First-principles data

crystal, space group, case, method, computed smallest valence-to-conduction band gap at the same k-point [eV], measured
cubic Ba2TiGeO6, Fm-3m, constrained to the Sr2TiGeO6 lattice, HSE06, 4.655, -
C13H10N4Te5, C2, +0.75% biaxial strain in the (010) plane, HSE06+D3, 2.084, -
Sc2InAlN4, P3m1, on the lattice of Sc2GaAlN4, DD-PBE0, 3.347, -
anatase-type zirconia, I4_1/amd, under 8 GPa, HSE06, 5.906, "ZrO2 (monoclinic, P21/c) at ambient pressure: smallest direct gap = 5.3 eV (electron energy loss spectroscopy)"
Mg3ZnO4, Pmmm, -1.2% biaxial strain in the (001) plane, PBEsol+D3(BJ), 3.623, -
monoclinic C7H7NO2S4, P2_1/c, under 3 GPa, optB88-vdW, 1.256, -
orthorhombic PbMgSn3Se2Te3, Amm2, biaxially strained by +1% in the (001) plane, r2SCAN50, 2.466, -
tetragonal Ag2InGaSe4, I-4, -, HSE06, 1.177, "AgGa0.5In0.5Se2 (alloy, I-42d): band gap = 1.4 eV (optical transmission edge)"
Rb2PdAsP, P21/m, -2.4% biaxial strain in the (001) plane, DD-RSH-CAM, 2.227, -
monoclinic MoSi2O6, C2/c, -, HSE06, 1.232, -
triclinic Nb2O2IBr3, P1, "+3% [010] uniaxial strain, lateral dimensions fixed", HISS, 2.294, -
In2Al4As5Sb, P3m1, at 2 GPa, B3PW91, 1.606, -